Simulation summary

Crystal & Symmetry & Case & Functional & Remark & Result & experiment \\
\hline
La2PdAu3Ge4 & P4mm & (001) surface, ending in half a plane of La over Ge & r2SCAN & - & workfunction 2.5 eV & - \\
trigonal Ca$_{2}$Au$_{2}$AsSb & P3m1, No. 156 & - & HSE06 & - & elastic constant C$_{33}$ 56.41 GPa; elastic constant C$_{44}$ 23.73 GPa; Poisson's ratio (Hill) 0.271; speed of sound (longitudinal, polycrystalline) 3.505 km/s; aggregate shear-wave velocity V$_{S}$ 1.966 km/s; Debye temperature Θ$_{D}$ from the average sound velocity 225.8 K & - \\
monoclinic K$_{3}$PmHo$_{2}$Se$_{6}$ & C2/m, No. 12 & - & r2SCAN+rVV10 & 4f levels left out & E above hull 2 meV per atom; ρ$_{calc}$ 5.13 g cm⁻³ & - \\
tetragonal Pd$_{5}$ZnAs & P4/mmm, No. 123 & - & PBEsol & - & elastic constant C$_{33}$ 229.4 GPa; elastic constant C$_{44}$ 76.74 GPa; Poisson's ratio (Hill) 0.344; speed of sound (longitudinal, polycrystalline) 4.934 km/s; aggregate shear-wave velocity V$_{S}$ 2.406 km/s; Debye temperature Θ$_{D}$ from the average sound velocity 325.9 K & - \\
ScNiSi deposited on β-Ga$_{2}$O$_{3}$(001) & - & - & r2SCAN & - & interfacial energy σ -1.54 J m-2 & - \\
K3Mo2Cl9 & P63/m & - & r2SCAN+U+rVV10 & - & magnetic moment per atom 0.0 Bohr magnetons per atom & - \\
cubic CoAl$_{2}$O$_{4}$(100) deposited on tetragonal Cu$_{2}$ZnGeSe$_{4}$(001) & - & - & r2SCAN+rVV10 with HSE06 band edges & - & valence-band offset (CoAl$_{2}$O$_{4}$ minus Cu$_{2}$ZnGeSe$_{4}$) -1.69 eV; conduction-band offset (CoAl$_{2}$O$_{4}$ minus Cu$_{2}$ZnGeSe$_{4}$) 2.60 eV & - \\
monoclinic silica (SiO$_{2}$) & C2, No. 5 & biaxially strained by -2.4% in the (010) plane & Tersoff (force field) & - & mean atomic volume 15 A^3/atom & unstrained SiO2 (P3121): volume 12.62 Å³/atom (diffraction) \\
monoclinic LaY$_{3}$O$_{6}$ & C2, No. 5 & $\mathrm{Mg_{La}}$ defect, site 2a: 0 0 0 & HSE06 & - & (+1/-1) CTL above the VBM 1.04 eV; (+1/-1) CTL below the CBM 4.15 eV & - \\
tetragonal AgHg$_{2}$TlTe$_{4}$ & I$\bar{4}$2m, No. 121 & - & PET-OMat-S+D3(BJ) (machine-learned potential) & - & bulk modulus B 38 GPa & - \\
orthorhombic CaMg$_{4}$Zn & Pmma, No. 51 & - & r2SCAN & - & N(E$_{F}$) 0.43 per eV per atom & - \\
orthorhombic InCo$_{2}$Nd & No. 51 & (001) face & r2SCAN & - & workfunction 3.6 eV & - \\
hexagonal RbSr(CO$_{3}$)F & P$\bar{6}$m2, No. 187 & - & r2SCAN & - & elastic constant C$_{11}$ 91.8 GPa; elastic constant C$_{12}$ 34.4 GPa; elastic constant C$_{13}$ 23.6 GPa; elastic constant C$_{33}$ 101 GPa; elastic constant C$_{44}$ 16.6 GPa & - \\
Ca2CoTe4O10Cl2 & P-1 & - & r2SCAN+U & - & mean net atomic charge of Ca from Bader analysis 1.66 e; mean net atomic charge of Co from Bader analysis 1.37 e; mean net atomic charge of Te from Bader analysis 2.35 e; mean net atomic charge of Cl from Bader analysis -0.74 e; mean net atomic charge of O from Bader analysis -1.26 e & - \\
orthorhombic CoPt$_{3}$ & Cmmm, No. 65 & - & r2SCAN & - & logarithmic derivative of the magnetic moment with respect to volume 0.40; modulus of hydrostatic compression 243 GPa & - \\
1L-MoSSe/1L-BiTeBr & - & - & HSE06 with r2SCAN's spin-orbit shift & - & computed band gap E$_{g}$ of MoSSe 1.94 eV & - \\